Computed values

HSE06 gives intermetallic Eu2Zn7Al [P-4m2] (+2% uniaxial strain along [110]) a volume of 20.6 Å³/atom. r2SCAN gives intermetallic MnRh14Cu [P4/mmm] a volume of 13.6 Å³/atom. HSE06 predicts that CdLiCsTeSe [C2221] has a volume of 32.0 Å³/atom. r2SCAN gives Li3GaP2 (lithium gallium phosphide) [Cmce] a volume of 16.4 Å³/atom. r2SCAN predicts that PtP2O7 [P21/c] has a volume of 12.2 Å³/atom. Experiment gives PtP2O7 (P21/c) a volume of 12.11 Å³/atom (diffraction). r2SCAN gives Zr3Co3Zn2Hg [Amm2] (-1.5% biaxial strain in the (001) plane) (remark: doubtful) a volume of 15.9 Å³/atom. r2SCAN predicts that Tb11In6Ge4 (terbium indium germanide) [I4/mmm] has a volume of 25.8 Å³/atom. LDA gives intermetallic MgCu4Sn [F-43m] a volume of 13.6 Å³/atom. r2SCAN+U gives CaLaMn2O6 (calcium lanthanum manganese oxide) [Pmn21] a volume of 11.2 Å³/atom. r2SCAN gives MgZnGa5 [P4/mmm] a volume of 18.0 Å³/atom. PBEsol predicts that AcScF6 (actinium scandium fluoride) [R-3m] (at 8 GPa) has a volume of 12.6 Å³/atom. SevenNet-0 (machine-learned potential) predicts that CaAl2O4 (calcium aluminum oxide) [P21/m] (-0.8% biaxial strain in the (001) plane) has a volume of 10.6 Å³/atom. In experiments on unstrained CaAl2O4 (P21/c), the volume is 12.76 Å³/atom (diffraction). HSE06 predicts that BiSbIn2O6 [R3] has a volume of 15.3 Å³/atom. r2SCAN predicts that Sr2Sc2O5 (strontium scandium oxide) [C2/m] has a volume of 14.8 Å³/atom. r2SCAN+rVV10 predicts that C10H14B2Cl4MnN2O4 [P-1] has a volume of 10.6 Å³/atom. As measured, it has a volume of 10.97 Å³/atom (100 K, diffraction). r2SCAN gives Ca4Al6WO16 (calcium aluminum tungsten oxide) [I-4] a volume of 15.0 Å³/atom. When Ca4Al6WO16 (I-43m) is measured, the volume is 14.85 Å³/atom (diffraction). PBEsol predicts that CuAgNb2O6 (copper silver niobium oxide) [P21] has a volume of 11.4 Å³/atom. PET-MAD-S 1.6 (machine-learned potential) predicts that Sc3ZrSb2 (scandium zirconium antimonide) [P-4m2] has a volume of 23.4 Å³/atom. HSE06+D3 gives SiBr3 [R-3] (remark: doubtful: two programs disagree under rev-vdW-DF2) a volume of 36.7 Å³/atom. Experiment gives SiBr3 (C2/m) a volume of 33.76 Å³/atom (173 K, diffraction). r2SCAN+rVV10 gives PbIBr [Pnma] a volume of 33.6 Å³/atom. r2SCAN gives Ir3Au2B2 (iridium gold boride) [P63/mmc] a volume of 13.2 Å³/atom. r2SCAN+rVV10 predicts that UAsSe4 [P2/m] has a volume of 27.5 Å³/atom. r2SCAN gives Ga2Ca3Ge4O14 [C2] a volume of 12.2 Å³/atom. r2SCAN predicts that Th3AsN3 [R-3] has a volume of 21.8 Å³/atom. r2SCAN predicts that Ti2NbB2 [P4/mbm] has a volume of 12.0 Å³/atom. revTPSS predicts that SnGeSeTe [R3m] has a volume of 27.0 Å³/atom. r2SCAN predicts that La3Co2Si2 (lanthanum cobalt silicide) [Pbcm] has a volume of 21.0 Å³/atom. r2SCAN+rVV10 predicts that Cs2CuAuCl6 (cesium copper gold chloride) [I4/mmm] has a volume of 27.0 Å³/atom. r2SCAN gives Mn3Al9Ge (manganese aluminum germanide) [P63/mmc] a volume of 14.7 Å³/atom. r2SCAN predicts that K4O(NO2)2 [Ccce] has a volume of 18.9 Å³/atom. r2SCAN predicts that Sr6Pd2O [P21/c] has a volume of 32.1 Å³/atom. r2SCAN+rVV10 predicts that BiSb2As [R3m] has a volume of 29.5 Å³/atom.